Calculated properties

r2SCAN gives Al2SbO6 (P42/mnm) a per-axis rms displacement of Al atoms from equilibrium at 298 K of 0.063 angstrom, a per-axis rms displacement of Sb atoms from equilibrium at 298 K of 0.054 angstrom and a per-axis rms displacement of O atoms from equilibrium at 298 K of 0.066 angstrom.
HSE06 predicts that Sm on Cs's site in CsSmSiS4 (P212121) (remark: 4f levels left out) has a double donor level (+2/+1) above E_v of 2.36 eV, a double donor level (+2/+1) below E_c of 1.46 eV, a donor level (+1/0) above E_v of 2.99 eV and a donor level (+1/0) below E_c of 0.83 eV.
r²SCAN+U gives 6H-SrMnO3 a bulk modulus of elasticity of 156 GPa. Experiment gives SrMnO3 (P63/mmc) a bulk modulus of 143.7 GPa (6-layer polytype, powder, synchrotron XRD in diamond anvil cell).
r²SCAN+rVV10 shifted to the HSE06 gap predicts that C15H17N3O2S (P-1) has a static index of refraction (electronic only) of 2.01, an ε_∞ of 4.04, a n(589 nm) of 2.51, a long-wavelength refractive-index anisotropy of 0.799, a Δn at 589 nm of 1.751 and an energy at which direct absorption first reaches 1 per micrometre of 2.15 eV.
r²SCAN+rVV10 gives C14H19CrNO2S2 (P-1) a DOS effective mass m_d* of the conduction band of 6.4 m₀, a CB effective density of states at room temperature of 4e+20 cm⁻³, an energy separation between the two lowest conduction bands of 0.03 eV, an effective mass of holes of 48 m₀, a hole density-of-states effective mass of 16 m₀ and an effective density of states for holes at room temperature of 1.5e+21 cm⁻³.
PBEsol predicts that trüstedtite (Ni3Se4) ((001) biaxial strain, ε = +0.5%) has a DOS within ~0.4 eV of E_F of 0.632 states/eV per atom, a ΔE vs. the undeformed cell of 0.437 meV atom⁻¹ and a mean biaxial stress (tension positive) of 0.781 GPa.
r²SCAN+rVV10 predicts that AgS2O6F2 (P-1) has a vertical distance between the top and bottom atoms of a layer of 6.50 angstrom, a centre-to-centre layer separation in the crystal of 7.00 angstrom and a shortest interatomic distance between layers of 2.88 angstrom.
r²SCAN shifted to the HSE06 gap gives LiNbO3 (Amm2) a static index of refraction (electronic only) of 2.07, an ε_∞ of 4.29, a n(589 nm) of 2.13, a long-wavelength refractive-index anisotropy of 0.022, a Δn at 589 nm of 0.037 and a ν_d of 25. Experiment gives LiNbO3 (R3c) a refractive index of 2.2 (average index), an electronic permittivity of 4.5 (single crystal, at 1060 nm, square of refractive index at 1.06 um) and a size of the birefringence of 0.0898 (single crystal, at 650 nm).
r²SCAN with HSE06 band edges predicts that Sr on Na's site in Na2PtH6 (Fm-3m) (in equilibrium with the phases into which the crystal would decompose) has a charge-state +1 formation energy (E_F at the VB maximum) of -3.40 eV and a charge-state 0 formation energy (E_F at the VB maximum) of 1.07 eV.
r2SCAN predicts that Ge2HfO4 (P42/mbc) has a minimum optical phonon frequency ω_min at the Γ point (imaginary modes negative) of 58.89 cm-1, an average ε_∞ of 4.557, a n_∞ (orientational average) of 2.135 and a birefringence Δn (n_e − n_o) of 0.097.
r²SCAN+SOC gives holes in YPt2B (P6222) (remark: The undoped crystal's own electrons and holes change the coefficient by 10 μV/K or more up to 10²¹ per cm³ at 300 K, up to 10²¹ at 600 K and up to 10²¹ at 900 K, and the second set's often at heavier doping and lower temperature too. Those values, of which some even have their sign reversed, hang on the overlap, and on giving electrons and holes the same relaxation time. r2SCAN can close a real gap. HSE06 gives these bands no gap) a (PF/τ)_max (300 K) of 0.63 ×10¹⁰ W/(m K² s), a (PF/τ)_max (600 K) of 1.1 ×10¹⁰ W/(m K² s) and a (PF/τ)_max (900 K) of 0.26 ×10¹⁰ W/(m K² s).
r2SCAN predicts that FeAl6 (Cmcm) (at 600 kelvin) (remark: metallic, and in good metals electrons carry most of the heat; by r2SCAN, their part is 18 W/(m K) at 300 K; the lattice part leaves out scattering by electrons, so may be too high) has a κ_L of 2.3 W/mK, a monoisotopic lattice thermal conductivity of 2.3 W/mK, a lattice thermal conductivity at a grain size of 100 nm of 2.1 W/mK, a lattice thermal diffusivity of 0.84 mm²/s, a volumetric heat capacity at constant volume of 2.73 MJ/(m³ K) and a heat-capacity-weighted anharmonic linewidth-to-frequency ratio in percent of 5.3.
HSE06 predicts that Cs2MnAuCl6 (I4/mmm) has a calculated band-gap energy of 1.14 eV.
r2SCAN predicts that Fe5Ni6Ga (Immm) has an EFG V_zz (Ga) of -0.58 ×10²¹ V/m², a gallium electric field gradient (EFG) asymmetry parameter of 0.24, a modulus of the gallium nuclear quadrupole coupling e²Qq/h of 2.42 MHz and a highest-frequency Ga NQR line of 1.22 MHz.
PBEsol gives KMgPCl6 (P312) a formation energy from the elements of -1.35 eV/atom.
r²SCAN with HSE06 band edges gives Cr on Hf's site in Hf3TiO8 (P-1) (site 2i at 0.22 0.79 0.77) a zero-phonon line (ZPL) for electron capture at q = 0 of 2.58 eV, a Franck–Condon relaxation energy on electron trapping by the 0 charge state of 1.05 eV, a mean energy of the phonons coupled to electron capture by a center of charge 0 of 73 meV, a Huang–Rhys factor S (lower bound, electron capture, q = 0) of 14.4, a classical barrier for electron capture by multiphonon emission at a center of charge 0 of 0.56 eV and a photoluminescence peak energy for radiative recombination of a conduction-band electron with the defect in charge state 0 of 1.53 eV.